Simulation summary

PtMn [P4/mmm] / r2SCAN / mean atomic volume 14.7 Å³ per atom [experiment: volume = 14.66 Å³/atom (diffraction)]
Ge5Si [P21] / r2SCAN / mean atomic volume 20.4 Å³ per atom
CdMgF4 [I41md] / r2SCAN+D4 / mean atomic volume 12.9 Å³ per atom
NbMo [Cmmm] / LDA / mean atomic volume 15.9 Å³ per atom
C1b CoMnSb / r2SCAN / mean atomic volume 16.7 Å³ per atom
Al3Ga2As4Sb [R3m] / PET-OMat-S (machine-learned potential) / mean atomic volume 24.9 Å³ per atom
Al4Sb2Te3 [Imm2] / r2SCAN+D4 / mean atomic volume 30.9 Å³ per atom
Hf3Si2 [P4/mbm] / MACE-MPA-0 (a learned potential that was trained on PBE), at its own relaxed structure and not DFT's / mean atomic volume 17.9 Å³ per atom